Calculated properties

largely disordered Tc₃Ca/ZrO₂ gate stack, with 2 O/nm² at the interface by r2SCAN with HSE06 band edges (remark: a learned potential made the glass; doubtful) → p-type Schottky barrier height 4.157 eV
Cu₂₇Se₁₆(110) surface (space group Pmm2, orthorhombic) by r²SCAN → γ_surf 0.40 J/m²
BiCuO₂ (space group R3̄m, rhombohedral) by r2SCAN shifted to the HSE06 gap → computed E_onset − Eg 1.34 eV, E_onset (direct absorption, α = 10/μm) 3.70 eV, linear absorption coefficient (direct transitions, 589 nm) 0.00 per μm, limiting efficiency of a 0.5-micrometre-thick solar cell based on the direct absorption spectrum 2.1 %
Rh2Te2IBr (space group Cm) by r2SCAN+rVV10 → in-plane electron effective mass 0.37 m₀, me* (DOS) 1.2 m₀, effective density of states for electrons at room temperature 3.3e+19 cm⁻³, energy separation to the next conduction band 0.32 eV, effective hole mass 0.99 m₀, intralayer hole effective mass 1.5 m₀
GaAl₇P₂As₆ (space group Pm, monoclinic) by r²SCAN → directional harmonic mean hole mass ⟨1/mh*⟩⁻¹ 0.279 m₀
Li3CaFeN3 (space group R-3) by r²SCAN → net spin moment 0.38 μ_B/atom
SiGe(110) deposited on Ca₃WO₆(010) by r2SCAN+rVV10 → work of separation per unit area 1.74 J/m², minimum distance across the interface d_min 1.69 angstrom, interface dipole barrier 2.04 eV
copper(II) metaborate (space group I4̄2d, tetragonal) by PBEsol → computed electronic band gap 0.67 eV [measured: band gap 4.0 eV (tetragonal, single crystal, optical absorption)]